Bi
Electron affinity: 0.94 eV

At
Electron affinity: 2.42 eV

Rn
Electron affinity: no stable anion

Th
Electron affinity: 0.61 eV

U
Electron affinity: 0.31 eV